Calculated properties

* BiP$_{3}$O$_{9}$ (bismuth metaphosphate) (space group P2$_{1}$/c): r²SCAN hole effective mass along a direction 3° from [10$\bar{1}$] 1.6 m_e, hole effective mass at 23° from the a* axis 1.8 m_e, hole eff. mass (b direction) 10 m_e
* F$_{4}$NiZn (space group Cmmm): HSE06 max. abs. magnetic moment per Ni atom (within atomic spheres) 1.76 Bohr magnetons
* Ca5Ge3O11 (space group P-1), (010) surface, ending in 2 O (out of GeO2) over Ca, Ge (out of GeO2) and O, from the bulk band edges: HSE06 surface ionization energy 6.66 eV
* clinopyroxene MgGeO3 (space group C2/c): r²SCAN unit-cell edge length a 9.603 Å, unit cell dimension b 8.931 Å, c-axis length 5.163 Å, theoretical density 4.427 g cm⁻³, average nearest-neighbor distance 1.798 Å, angle β between the conventional lattice vectors a and c 100.8 deg [lab value: a = 9.604, b = 8.937, c = 5.16 Å (298 K, X-ray powder diffraction, on the paper's own axes); MgGeO3 (ilmenite, R-3): density 4.97 g/cm³]
* CoHfIrTi (space group F$\bar{4}$3m): r²SCAN reflectivity at 450 nm 47 %, reflectivity at 550 nm 47 %, reflectivity at 633 nm 42 %, reflectivity at 650 nm 43 %
* AsSbSe$_{2}$Y$_{4}$ (space group P2/m): r2SCAN+rVV10 ⟨q$_{Bader}$⟩(Y) 1.74 e, ⟨q$_{Bader}$⟩(Sb) -1.83 e, ⟨q$_{Bader}$⟩(As) -1.98 e, ⟨q$_{Bader}$⟩(Se) -1.58 e
* Co$_{2}$FeGe$_{2}$ (space group Pmma): r2SCAN+rVV10 formation energy from the elements -0.09 eV per atom
* Ga$_{4}$HgSb$_{4}$Te (space group R3m), at 600 K: r2SCAN+rVV10 median heat-carrier speed in the least thermally conductive direction 1.1 km/s, κ-weighted median phonon lifetime for transport along the least conductive direction 5.2 ps
* CsNpRuS3 (space group P21/m): HSE06 computed band gap E$_{g}$ 0.00 eV
* Al$_{2}$B$_{28}$Y (space group P1): r²SCAN ⟨q$_{Bader}$⟩(Y) 1.90 e, ⟨q$_{Bader}$⟩(Al) 2.20 e, ⟨q$_{Bader}$⟩(B) -0.22 e
* CaY2Se4 (space group Pnma): r2SCAN+rVV10 V/N 26.6 Å^3/atom
* AgSiTm (space group P$\bar{6}$2m): HSE06 undoped a-axis Seebeck coefficient at 300 K -3 uV/K, undoped a-axis Seebeck coefficient at 600 K 1 uV/K, undoped a-axis Seebeck coefficient at 900 K 9 uV/K, intrinsic c-axis thermopower at 300 K -23 uV/K, intrinsic c-axis thermopower at 600 K -28 uV/K, intrinsic c-axis thermopower at 900 K -26 uV/K